Calculated properties

Within GW (G0W0@PBE), B1 barium selenide (ε$_{biax}$ = +0.75% in the (001) plane) is found to have a theoretical band gap of 3.04 eV. As measured, unstrained BaSe (Fm-3m) has a band gap of 3.6 eV. intermetallic Ti$_2$TaAgCd in #42 was studied in r2SCAN meta-GGA, where its theoretical band gap equals 0.00 eV.